With DFT (PBEsol), we obtain for SrPd2As2 (#139) a lowest optical phonon at the zone centre (negative if imaginary) of 32.07 cm⁻¹, a mean linear thermal expansion coefficient at 300 K of 17.46 10⁻⁶/K, a mean Grüneisen parameter at 300 K of 2.312, a heat capacity at constant pressure at 300 K of 126.30 J/(mol K) and an entropy at 298.15 K of 208.85 J/(mol K). When it is measured, the heat capacity is 124 J/(mol K) (300 K, relaxation calorimetry). Calculations on half-Heusler MgNiSb with PET-OMAD-S (machine-learned potential) yield a lowest optical phonon at the zone centre (negative if imaginary) of 181.6 cm⁻¹, a mean linear thermal expansion coefficient at 300 K of 13.76 10⁻⁶/K, a mean Grüneisen parameter at 300 K of 1.706, a heat capacity at constant pressure at 300 K of 71.37 J/(mol K) and an entropy at 298.15 K of 94.41 J/(mol K). Calculations on wolframite InTaO4 (P2/c) with r2SCAN, quasi-harmonic to first order, at constant pressure, with the electrons' part, if any yield a heat capacity at constant pressure at 300 K by r2SCAN of 114.0 J/(mol K). Calculations on InGaPAs (#160) with PET-OMAD-S (machine-learned potential) yield a lowest optical phonon at the zone centre (negative if imaginary) of 51.50 cm⁻¹, a mean linear thermal expansion coefficient at 300 K of 5.364 10⁻⁶/K, a thermal expansion coefficient across the c axis at 300 K of 5.879 10⁻⁶/K, a thermal expansion coefficient along the c axis at 300 K of 4.335 10⁻⁶/K, a mean Grüneisen parameter at 300 K of 0.638 and a heat capacity at constant pressure at 300 K of 92.16 J/(mol K). Calculations on CaNi2Si2 (#139) with DFT (PBEsol) yield a lowest optical phonon at the zone centre (negative if imaginary) of 141.7 cm⁻¹, a mean linear thermal expansion coefficient at 300 K of 11.77 10⁻⁶/K, a mean Grüneisen parameter at 300 K of 1.617, a heat capacity at constant pressure at 300 K of 114.95 J/(mol K) and an entropy at 298.15 K of 131.15 J/(mol K). Calculations on NaHSO4 (#1) with r2SCAN, harmonic yield a ratio of the lowest phonon gap's upper edge to its lower (1 if there is no gap) by r2SCAN of 1.58, a zero-point energy by r2SCAN of 118.8 meV per atom, a vibrational entropy at 298 K by r2SCAN of 132.3 J/(mol K) and a harmonic heat capacity at 298 K by r2SCAN of 106.4 J/(mol K). Experimentally, NaHSO4 (P-1) has a standard entropy of 113 J/(mol K) (298 K). With a learned potential, quasi-harmonic to first order, at constant pressure, on a structure that the potential relaxed and DFT didn't, we obtain for Ag2Al (#62) a heat capacity at constant pressure at 300 K by a learned potential of 74.4 J/(mol K). When Ag2Al (P63/mmc) is measured, the heat capacity is 75.3 J/(mol K) (298 K). With PET-OMAD-S (machine-learned potential), we obtain for rocksalt ScP (#225) a mean linear thermal expansion coefficient at 300 K of 11.37 10⁻⁶/K, a mean Grüneisen parameter at 300 K of 1.664, a heat capacity at constant pressure at 300 K of 44.84 J/(mol K) and an entropy at 298.15 K of 46.96 J/(mol K). Calculations on CsVN2 (Fd-3m) with r2SCAN+rVV10, harmonic yield a ratio of the lowest phonon gap's upper edge to its lower (1 if there is no gap) by r2SCAN of 1.29, a zero-point energy by r2SCAN of 62.0 meV per atom and a vibrational entropy at 298 K by r2SCAN of 102.0 J/(mol K). Calculations on galena (PbS) (Fm-3m) with DFT-LDA yield a mean linear thermal expansion coefficient at 300 K of 17.61 10⁻⁶/K, a heat capacity at constant pressure at 300 K of 49.88 J/(mol K) and an entropy at 298.15 K of 87.70 J/(mol K). In the lab, PbS (Fm-3m) shows a linear thermal expansion coefficient of 21 10⁻⁶/K (B1, polycrystal, 293 K, bulk coarse-grained, approximate value), a heat capacity of 49.5 J/(mol K) (298 K) and a standard entropy of 91.2 J/(mol K) (298.15 K, evaluated compilation). Calculations on YZnPb (#216) with PET-OMAD-S (machine-learned potential) yield a lowest optical phonon at the zone centre (negative if imaginary) of 112.2 cm⁻¹, a mean linear thermal expansion coefficient at 300 K of 31.45 10⁻⁶/K, a mean Grüneisen parameter at 300 K of 3.140, a heat capacity at constant pressure at 300 K of 79.44 J/(mol K) and an entropy at 298.15 K of 140.16 J/(mol K). With PBEsol, harmonic, we obtain for InS (#58) (element: In) a ratio of the lowest phonon gap's upper edge to its lower (1 if there is no gap) by PBEsol of 1.25, a zero-point energy by PBEsol of 31.6 meV per atom, a vibrational entropy at 298 K by PBEsol of 71.4 J/(mol K), a mean frequency of In's vibrations by PBEsol of 109 cm⁻¹, a mean force constant of In by PBEsol of 116 N/m and a root-mean-square displacement of In along one axis at 0 K by PBEsol of 0.0435 Å. Experimentally, it has a standard entropy of 16.5 cal/(mol K) (298 K). Calculations on AlB2-type HfB2 with DFT (PBEsol) yield a mean linear thermal expansion coefficient at 300 K of 4.733 10⁻⁶/K, a mean Grüneisen parameter at 300 K of 1.379, a heat capacity at constant pressure at 300 K of 48.30 J/(mol K) and an entropy at 298.15 K of 41.61 J/(mol K). Experiment gives HfB2 (P6/mmm) a linear thermal expansion coefficient of 6.3 10⁻⁶/K (300 to 1300 K), a heat capacity of 49.44 J/(mol K) (295.76 K, zone-refined sample) and a standard entropy of 42.9 J/(mol K) (hexagonal, 298 K). Calculations on argutite (GeO2) with DFT (PBEsol) yield an entropy at 298.15 K of 42.93 J/(mol K). Measurements on it find a standard entropy of 39.71 J/(mol K) (tetragonal, 298 K). With PET-OMAD-S (machine-learned potential), we obtain for Zr3TiN4 (#221) a mean linear thermal expansion coefficient at 300 K of 6.862 10⁻⁶/K, a mean Grüneisen parameter at 300 K of 1.719, a heat capacity at constant pressure at 300 K of 157.68 J/(mol K) and an entropy at 298.15 K of 149.68 J/(mol K). Calculations on Ba2Ag3Ge5 (P-4m2) with a learned potential, quasi-harmonic to first order, at constant pressure, on a structure that the potential relaxed and DFT didn't yield a heat capacity at constant pressure at 300 K by a learned potential of 249 J/(mol K). Calculations on Ba2Cu4Zr3S10 (C2/m) (temperature: 300) with PET-OMAD, anharmonic (SCPH), at 300 K (on a structure that the potential relaxed and DFT didn't) yield a volume at 300 K by SCPH in a learned potential of 21.88 Å³ per atom and a vibrational entropy at 300 K by SCPH in a learned potential of 619 J/(mol K). Calculations on ZrHg3 (Pm-3m) with DFT (PBEsol) yield a lowest optical phonon at the zone centre (negative if imaginary) of 60.72 cm⁻¹, a mean linear thermal expansion coefficient at 300 K of 15.96 10⁻⁶/K, a mean Grüneisen parameter at 300 K of 2.465, a heat capacity at constant pressure at 300 K of 103.80 J/(mol K) and an entropy at 298.15 K of 199.56 J/(mol K). Calculations on Be(CN)2 (#215) with a learned potential, quasi-harmonic to first order, at constant pressure, on a structure that the potential relaxed and DFT didn't yield a heat capacity at constant pressure at 300 K by a learned potential of 79.5 J/(mol K). Calculations on Li2ZrF6 (P-31m) (temperature: 300) with self-consistent phonons (a learned potential corrected by r2SCAN, on DFT's structure as the potential relaxed it when warm) yield a vibrational free energy at 300 K by SCPH in a potential corrected to r2SCAN of 26.2 meV per atom, a vibrational entropy at 300 K by SCPH in a potential corrected to r2SCAN of 192.6 J/(mol K) and a temperature from which it is stable by SCPH in a potential corrected to r2SCAN of 0.0 K. With a learned potential, harmonic, at constant volume, on a structure that the potential relaxed and DFT didn't, we obtain for CsLaMgTe3 (Cmcm) (element: Cs) a harmonic heat capacity at 298 K by a learned potential of 145.2 J/(mol K). Calculations on cubic SrF2 with DFT-LDA yield a mean linear thermal expansion coefficient at 300 K of 15.26 10⁻⁶/K, a mean Grüneisen parameter at 300 K of 1.596, a heat capacity at constant pressure at 300 K of 68.64 J/(mol K) and an entropy at 298.15 K of 77.94 J/(mol K). As measured, it has a linear thermal expansion coefficient of 18.4 10⁻⁶/K (293 K), a Grüneisen parameter of 1.62 (fluorite, thermal expansion data), a heat capacity of 70.2 J/(mol K) (300 K) and a standard entropy of 82.1 J/(mol K) (298 K). With DFT (PBEsol), we obtain for Ag4Br3Cl (#221) a mean linear thermal expansion coefficient at 300 K of 29.86 10⁻⁶/K, a mean Grüneisen parameter at 300 K of 2.615, a heat capacity at constant pressure at 300 K of 210.24 J/(mol K) and an entropy at 298.15 K of 409.52 J/(mol K). With r2SCAN, quasi-harmonic to first order, at constant pressure, we obtain for LaB6 (Pm-3m) a heat capacity at constant pressure at 300 K by r2SCAN of 96.6 J/(mol K). When LaB6 (Pm-3m) is measured, the heat capacity is 96.9 J/(mol K) (298.15 K). Calculations on ZrPd2P2 (#164) with a learned potential, harmonic, on a structure that the potential relaxed and DFT didn't yield a ratio of the lowest phonon gap's upper edge to its lower (1 if there is no gap) by a learned potential of 1.36, a zero-point energy by a learned potential of 37.3 meV per atom and a vibrational entropy at 298 K by a learned potential of 152.5 J/(mol K). With PET-OMAD-S (machine-learned potential), we obtain for Mo3W (#225) a mean linear thermal expansion coefficient at 300 K of 5.321 10⁻⁶/K, a mean Grüneisen parameter at 300 K of 1.708, a heat capacity at constant pressure at 300 K of 94.16 J/(mol K) and an entropy at 298.15 K of 120.36 J/(mol K). With DFT (PBEsol), we obtain for CaAl2Si2-type BaMg2As2 an entropy at 298.15 K of 172.00 J/(mol K). With r2SCAN+rVV10, harmonic, we obtain for marcasite FeTe2 (Pnnm) (element: Te) a ratio of the lowest phonon gap's upper edge to its lower (1 if there is no gap) by r2SCAN of 1.17, a zero-point energy by r2SCAN of 33.5 meV per atom, a vibrational entropy at 298 K by r2SCAN of 93.6 J/(mol K), a mean frequency of Te's vibrations by r2SCAN of 147 cm⁻¹, a mean force constant of Te by r2SCAN of 177 N/m and a root-mean-square displacement of Te along one axis at 0 K by r2SCAN of 0.0316 Å. In experiments on it, the standard entropy is 100.2 J/(mol K) (298.15 K, calorimetry). Calculations on wurtzite BeO (#186) with PET-OMAD-S (machine-learned potential) yield a lowest optical phonon at the zone centre (negative if imaginary) of 299.5 cm⁻¹, a mean linear thermal expansion coefficient at 300 K of 5.045 10⁻⁶/K, a thermal expansion coefficient across the c axis at 300 K of 5.854 10⁻⁶/K, a thermal expansion coefficient along the c axis at 300 K of 3.426 10⁻⁶/K, a mean Grüneisen parameter at 300 K of 0.995 and a heat capacity at constant pressure at 300 K of 26.50 J/(mol K). Experimentally, it has a linear thermal expansion coefficient of 8.9 10⁻⁶/K (ceramic, 293 to 1273 K), a linear thermal expansion coefficient of 8.5 10⁻⁶/K (hexagonal, single crystal, in the basal plane, 293 to 1073 K), a linear thermal expansion coefficient of 6.3 10⁻⁶/K (along c, 301 to 525 K), a Grüneisen parameter of 1.19 (298 K) and a heat capacity of 26.18 J/(mol K) (ceramic). Calculations on Ba2SrWO6 (#12) with PBEsol, quasi-harmonic to first order, at constant pressure, with the electrons' part, if any yield a heat capacity at constant pressure at 300 K by PBEsol of 210 J/(mol K). With PET-OMAD-S (machine-learned potential), we obtain for MgAuSb (#216) a mean linear thermal expansion coefficient at 300 K of 18.50 10⁻⁶/K, a mean Grüneisen parameter at 300 K of 2.200, a heat capacity at constant pressure at 300 K of 74.55 J/(mol K) and an entropy at 298.15 K of 120.30 J/(mol K). With PBEsol, quasi-harmonic to first order, at constant pressure, with the electrons' part, if any, we obtain for Nb2Ni7Ga5 (#164) a heat capacity at constant pressure at 300 K by PBEsol of 343 J/(mol K).